DFT results

DFT-PBEsol predicts that C2 Hf1 Si1 in P3m1, #156 has a volume of 13.0 Å³ per atom.

DFT (r2SCAN) predicts that O1 Se1 Zr1 in P4/nmm, #129 has a calculated band gap of 1.01 eV.

evGW0 from r2SCAN gives KNaH2 in R-3m a least direct gap by evGW0 of 6.94 eV.

DFT (r2SCAN) predicts that C2 Si1 Ti1 in R3m, #160 has a hole mass (harmonic mean over directions) of 1.367 m_e.

r2SCAN+rVV10 gives CuCoSe2Br4 in Fdd2 a volume of 23.9 Å³ per atom.

PBE, for the best-conducting or the mean polarisation gives Na2Li3Cu2Ge2 in P-3m1 (wavelength: 633, thickness: 10) an energy of the lowest plasmon for the best-conducting or the mean polarisation of 11.71 eV.

DFT (r2SCAN) gives NbCu4Al8H in I4mm (no spin) a density of 5.02 g/cm³, a cohesive energy of 3.91 eV/atom and a states at Fermi level of 0.36 per eV per atom.

DFT (LDA) predicts that GeS in P-6m2 has a volume of 19.1 Å³ per atom. As measured, GeS (Pnma) has a volume of 20.48 Å³/atom (diffraction).